| Crystal | Space group | System | Theory | Calculated band gap [eV] | observed |
|---|---|---|---|---|---|
| Mn₂FePdCo₂ | P4mm | - | GGA-PBEsol | 0.00 | - |
| TiGe₂O₆ | P4₂/mnm | - | DD-r2SCANH with spin-orbit coupling | 3.94 | - |
| Cs₂HfWB₂O₉ | P2₁2₁2₁ | - | HSE06 hybrid DFT | 5.65 | - |
| germanium selenide (GeSe) | F4̄3m | - | HSE06 hybrid DFT | 0.00 | GeSe (orthorhombic, Pnma): band gap 1.16 eV |
| La₂NiPuO₈ | P1̄ | - | HSE06 hybrid DFT | 2.23 | - |
| Mg₄Ir₂InSi | P6̄m2 | - | r2SCAN meta-GGA | 0.00 | - |
| HgZn₇S₆Te₂ | P3m1 | +3% biaxial strain in the (0001) plane, other dimensions held | TPSSh | 0.83 | - |
| Mn₂Pt₅Al | Pbam | - | r2SCAN meta-GGA | 0.00 | - |
| FeAlSi₂ | Cmcm | - | DFT-LDA | 0.00 | - |
| CsGdMnTe3 | Cmcm | - | HSE06 hybrid DFT | 2.22 | - |
| Eu₂V₂O₇ | C2/m | - | HSE06 hybrid DFT | 0.71 | - |
| Y₃GaO₆ | Cmc2₁ | - | evGW0 | 6.27 | band gap 5.49 eV (powder, UV-visible absorption) |
| Na₂Mg₂SbP | P4mm | - | HSE06 hybrid DFT | 1.44 | - |
| NaNpCl₄ | Imma | - | HSE06 hybrid DFT | 3.74 | - |
| Ag3AsSe3 | R3c | - | HSE06 hybrid DFT | 1.46 | - |
| Co₂VTe₃ | P2₁/m | - | HSE06 hybrid DFT | 0.00 | - |
| IrPt₇ | Fm3̄m | - | r2SCAN meta-GGA | 0.00 | - |
| PaTaMn₂H₆ | R3̄m | - | HSE06 hybrid DFT | 0.00 | - |
| TiNbMg | Imm2 | - | HISS | 0.00 | - |
| Sr₂Zn₄Ga₃Sn | P4̄m2 | +2.4% biaxial strain in the (110) plane | optB86b-vdW | 0.00 | - |
| Fe₂Ga₂VO₈ | P2₁/m | - | r2SCAN+U | 1.45 | - |
| BeCdGe₂As₄ | I4̄ | - | HSE06 hybrid DFT | 1.01 | - |
| Zr₃S₄Se₂ | P31m | - | HSE06+D3 | 1.52 | - |
| Hg2Zn3SSe4 | R3m | +3.6% biaxial strain in the (11-20) plane | HSE06 hybrid DFT | 0.49 | - |